First-principles data

We ran r²SCAN on SrRh3Si7 in R-3c and found that its lightness (L*) is 73, its CIELAB a* (+ red, − green) is 1, its CIE 1976 b* coordinate is -5 and its colour coordinate C* (CIELAB) is 5. When a substitutional As impurity at the Ge site (AsGe) in AgGeSbO5 in C2/c, No. 15 (Δμ at the growth limit of lowest defect ΔHf) is calculated with r2SCAN with HSE06 band edges (remark: further charges may be stable), the formation energy in the +1 charge state with the Fermi level at the valence band maximum is -1.37 eV. When Ba3Bi2Se6 in C2/m, No. 12 is calculated with r2SCAN+rVV10, the energy offset between the first and second valence bands is 0.00 eV. We ran r²SCAN on the (001) face of Ba6Bi2Te3O18 in Immm, No. 71 (terminated by 2 O, with BiTeO2 beneath, from the bulk band edges) and found that its surface EA is 3.53 eV. We ran HSE on Hg2GeTe4 in P212121, No. 19 and found that its calculated direct band gap is 0.75 eV. In the lab, Hg2GeTe4 (I-4) shows a band gap of 0.4 eV (polycrystal, Goldsmid-Sharp estimate from the measured Seebeck maximum). We ran HSE06+D3(BJ) on C24H12B2N4S4 in P-1, No. 2 and found that its calculated lowest direct band-gap energy E_dir is 1.313 eV. When TiNiAg in I4mm, No. 107 is calculated with r²SCAN, the imaginary dielectric function ε2 (interband only) at 0.5 eV is 11, the imaginary dielectric function ε2 (interband only) at 0.75 eV is 24, the imaginary dielectric function ε2 (interband only) at 1 eV is 22, the imaginary dielectric function ε2 (interband only) at 1.25 eV is 23, the imaginary dielectric function ε2 (interband only) at 1.5 eV is 23 and the imaginary dielectric function ε2 (interband only) at 2 eV is 17. When PbNiCr2O8 in P-3m1, No. 164 is calculated with r2SCAN+U, the Curie point is 9.7 K, the magnetic ordering temperature in the mean-field approximation is 20 K, the Curie–Weiss temperature is 20 K and the energy width of the spin-wave spectrum is 7.8 meV. When LaScSe3 in Pnma is calculated with HSE06+D3, the calculated band-gap energy is 0.55 eV. When Hf2MoAu in P4/mmm, No. 123 is calculated with LDA, the lowest q = 0 optical phonon frequency ν_opt (minus sign if imaginary) is 85.19 cm^-1. We ran r²SCAN on Mn3GeC in Pm-3m, No. 221 and found that its C 2p orbital occupancy per atom is 3.7 and its occupied C 2p band center relative to the Fermi level is -4.64 eV. We ran r²SCAN on BiPdTeO6 in P-31c (remark: without LO-TO splitting) and found that its highest optical phonon frequency at Γ is 659 cm^-1. We ran r2SCAN+U+rVV10 on Fr2NaVCl6 in Fm-3m, No. 225 and found that its energy above hull (E_hull) is 0.0 meV/atom, its mass per unit volume is 4.39 g/cm³ and its heat of formation with spin-orbit effects included is -1.993 eV atom⁻¹. We ran r²SCAN on Ba3Sr2Ca in Cmmm, No. 65 and found that its distance between the nearest strontium and calcium atoms is 4.12 Å and its shortest Ba–Ba bond length is 4.24 Å. When Sc3TaNb2C6 in C2/m, No. 12 is calculated with r²SCAN, the stiffness coefficient c44 is 180 GPa, the stiffness coefficient c55 is 179 GPa, the stiffness coefficient c66 is 184 GPa, the stiffness coefficient c15 is -13.6 GPa, the stiffness coefficient c25 is 14.3 GPa and the stiffness coefficient c35 is 0.6 GPa. When the (010) face of La2Ti2SiO9 in C2/m, No. 12 (terminated by Ti (out of TiO4), with 4 O (out of TiO4) and O beneath, from the bulk band edges) is calculated with HSE, the surface EA is 3.42 eV. We ran r²SCAN on YPd6Cu6 in Immm, No. 71 and found that its Y 4d orbital occupancy per atom is 1.9, its occupied Y 4d band center relative to the Fermi level is -3.11 eV, its Pd 4d orbital occupancy per atom is 9.4, its occupied Pd 4d band center relative to the Fermi level is -2.76 eV, its Cu 3d orbital occupancy per atom is 9.8 and its occupied Cu 3d band center relative to the Fermi level is -2.70 eV. We ran r²SCAN on zirconium carbosulfide MAX phase in P63/mmc, No. 194 and found that its electric field gradient Vzz at Zr is 0.79 ×10²¹ V/m², its zirconium electric field gradient (EFG) asymmetry parameter is 0.00, its Zr NQCC (absolute value) is 3.38 MHz, its highest NQR transition frequency for Zr is 1.01 MHz, its electric field gradient Vzz at C is 0.42 ×10²¹ V/m² and its carbon electric field gradient (EFG) asymmetry parameter is 0.00. We ran r2SCAN with HSE06 band edges on YB12 on 6H-SiC(0001) (remark: this method failed its lab check) and found that its Schottky barrier height for electrons is 2.22 eV and its Schottky barrier height for holes is 0.69 eV. We ran HSE on C22H44N2O4 in P-1, No. 2 and found that its calculated band-gap energy is 6.84 eV. We ran r²SCAN on Ba3Mg2Au4 in C2/m, No. 12 and found that its bulk elastic modulus is 36 GPa. When Na2HoTmSe4 in P2/m, No. 10 is calculated with r2SCAN+rVV10, the energy offset between the first and second valence bands is 0.00 eV. When the Hf-Hf pair (HfAl–HfAl) in alpha-alumina is calculated with PBE0, the binding energy for (Hf_Al–Hf_Al) (q = +2) from Hf_Al (q = +1) + Hf_Al (q = +1) (energy cost of separating the pair) is -0.36 eV, the binding energy for (Hf_Al–Hf_Al) (q = +1) from Hf_Al (q = 0) + Hf_Al (q = +1) (energy cost of separating the pair) is 1.01 eV, the binding energy for (Hf_Al–Hf_Al) (q = 0) from Hf_Al (q = 0) + Hf_Al (q = 0) (energy cost of separating the pair) is 1.71 eV, the binding energy for (Hf_Al–Hf_Al) (q = -1) from Hf_Al (q = -1) + Hf_Al (q = 0) (energy cost of separating the pair) is 2.11 eV and the binding energy for (Hf_Al–Hf_Al) (q = -2) from Hf_Al (q = -1) + Hf_Al (q = -1) (energy cost of separating the pair) is 1.80 eV. We ran r²SCAN on Ta2O5-HfO2-Nb2O5 glass (molar ratio 46.3:37.4:16.3) (remark: a learned potential made the glass) and found that its zero-frequency dielectric constant is 21.196. We ran r²SCAN on Ba4RuRe2O12 in R-3m, No. 166 and found that its m* of holes parallel to the (001) plane is 1.3 m0. When Na2NpTiS4 in P2/m, No. 10 is calculated with r²SCAN, the distance between the nearest titanium and sulfur atoms is 2.59 Å, the distance between the nearest neptunium and sulfur atoms is 2.70 Å and the distance between the nearest sodium and sulfur atoms is 2.82 Å. When VCo2Ni8 in C2/m, No. 12 is calculated with r²SCAN, the stiffness coefficient c46 is -6.4 GPa. When HfO2-La2O3-Ta2O5 glass (molar ratio 71:23.2:5.8) is calculated with r2SCAN+rVV10 (remark: a learned potential made the glass; this method failed its lab check; its conductivities tend to be low), the 600 K thermal conductivity by the Allen-Feldman (AF) method is 0.870 W m-1 K-1. When Ca2Sn2Bi3 in C2/m, No. 12 is calculated with r2SCAN+rVV10, the stiffness coefficient c46 is -1.7 GPa. When the (001) surface of CoNiSi in Pnma (ending in Ni over Si) is calculated with r²SCAN, the site-projected magnetic moment of the outermost Co atoms is 1.49 μ_B. We ran r²SCAN on W2MoN6 in I41/amd, No. 141 and found that its G-modulus is 26 GPa and its elastic modulus (E) is 71 GPa. We ran r2SCAN+rVV10 with HSE06 band edges on the MgPdF6(01-12) (R-3)/FeP2(010) (Pnnm) heterojunction and found that its valence-band offset (MgPdF6 minus FeP2) is -2.34 eV and its conduction-band offset (MgPdF6 minus FeP2) is 0.282 eV.